Computed values

Within DFT-HSE06, KPt2Se3 [No. 164] is found to have a calculated min. direct gap of 1.82 eV and a calculated Eg^SOC of 1.56 eV. Within DFT-r2SCAN, MgPd3O6 [No. 65] is found to have a calculated min. direct gap of 0.51 eV. Within DFT-r2SCAN, double perovskite Sr2CdTeO6 is found to have a calculated min. direct gap of 2.66 eV and a calculated Eg^SOC of 2.55 eV. As measured, Sr2CdTeO6 (P21/c) has a band gap of 3.8 eV (powder, diffuse reflectance). BiB3O6 [Pca21] was studied in DFT-HSE06, where its calculated min. direct gap equals 5.53 eV. Within DFT-HSE06, SrCaHf2O6 [Pmc21] is found to have a calculated min. direct gap of 6.01 eV, a calculated Eg^SOC of 5.92 eV and a calculated minimum direct band gap with spin-orbit coupling of 5.92 eV. ZnCN2 [No. 122] was studied in DFT-HSE06, where its calculated min. direct gap equals 5.30 eV. Zn2SnO4 [No. 65] was studied in GW (G0W0@r2SCAN), where its calculated min. direct gap equals 2.90 eV, its quasiparticle renormalization factor Z at the VBM equals 0.75, its Z factor at the conduction band edge equals 0.83, its calculated Eg^SOC equals 2.81 eV and its calculated minimum direct band gap with spin-orbit coupling equals 2.90 eV. Within DFT-HSE06, FrAlH2 [Cmcm] is found to have a calculated min. direct gap of 1.40 eV, a calculated Eg^SOC of 1.33 eV and a calculated minimum direct band gap with spin-orbit coupling of 1.40 eV. Li2AlH5 [No. 63] was studied in DFT-HSE06, where its calculated min. direct gap equals 4.22 eV and its calculated Eg^SOC equals 4.06 eV. CdAu2F12 [No. 15] was studied in DFT-HSE06, where its calculated min. direct gap equals 4.19 eV, its calculated Eg^SOC equals 4.14 eV and its calculated minimum direct band gap with spin-orbit coupling equals 4.16 eV. orthorhombic SnS [No. 62] was studied in DFT-HSE06, where its calculated min. direct gap equals 1.48 eV, its calculated Eg^SOC equals 1.16 eV and its calculated minimum direct band gap with spin-orbit coupling equals 1.46 eV. When it is measured, the smallest direct gap is 1.33 eV (orthorhombic layered, single crystal, 300 K, spectroscopic ellipsometry) and the band gap is 1.1 eV (herzenbergite, indirect). Tl4AtBr3 [No. 65] was studied in r2SCAN+rVV10, where its calculated min. direct gap equals 1.97 eV, its calculated Eg^SOC equals 1.46 eV and its calculated minimum direct band gap with spin-orbit coupling equals 1.46 eV. tetragonal scheelite BiVO4 was studied in DFT-HSE06, where its calculated min. direct gap equals 3.37 eV and its calculated Eg^SOC equals 3.10 eV. Cs2Li2SnCl6 [C2/m] was studied in DFT-HSE06, where its calculated min. direct gap equals 4.46 eV, its calculated Eg^SOC equals 4.16 eV and its calculated minimum direct band gap with spin-orbit coupling equals 4.40 eV. In2HfO5 [No. 164] was studied in DFT-r2SCAN, where its calculated min. direct gap equals 2.29 eV. CsRbGa2As2O7 [No. 44] was studied in DFT-r2SCAN, where its calculated min. direct gap equals 4.26 eV. Within r2SCAN+rVV10, C17H15BrO2 [No. 4] is found to have a calculated min. direct gap of 2.08 eV. BaCaTiO4 [No. 11] was studied in DFT-HSE06, where its calculated min. direct gap equals 5.74 eV and its calculated Eg^SOC equals 5.69 eV. Within DFT-HSE06, Y2MgCoO6 [No. 14] is found to have a calculated min. direct gap of 2.87 eV. Within r2SCAN+rVV10, Cs4Ag2BiSb [No. 38] is found to have a calculated min. direct gap of 1.42 eV and a calculated Eg^SOC of 1.20 eV. Within DFT-HSE06, LiBaLaBr6 [P-31c] is found to have a calculated min. direct gap of 5.62 eV, a calculated Eg^SOC of 5.44 eV and a calculated minimum direct band gap with spin-orbit coupling of 5.53 eV. TaMo2O6 [No. 136] was studied in DFT-HSE06, where its calculated min. direct gap equals 1.17 eV. Mn4Ta2O9 [No. 165] was studied in r2SCAN+U, where its calculated min. direct gap equals 3.14 eV and its calculated Eg^SOC equals 3.11 eV. As measured, it has a band gap of 3.5 eV (powder, UV-vis diffuse reflectance). PdNpCl6 [No. 12] was studied in DFT-HSE06, where its calculated min. direct gap equals 2.57 eV.